Experimental results

| compound | cell volume V [Å³], experimental |
|---|---|
| CrB (Cmcm, 8 atoms per cell, Guinier-Hägg X-ray diffraction) | 68.42 |
| MnC5BrO5 (Pnma, Z = 4, 100 K, diffraction) | 795.7 |
| Sm (β, hcp, P63/mmc, 2 atoms per cell, above 734 C) | 67.92 |
| C8H20N14Ni (P-1, Z = 1, 293 K, diffraction) | 367.7 |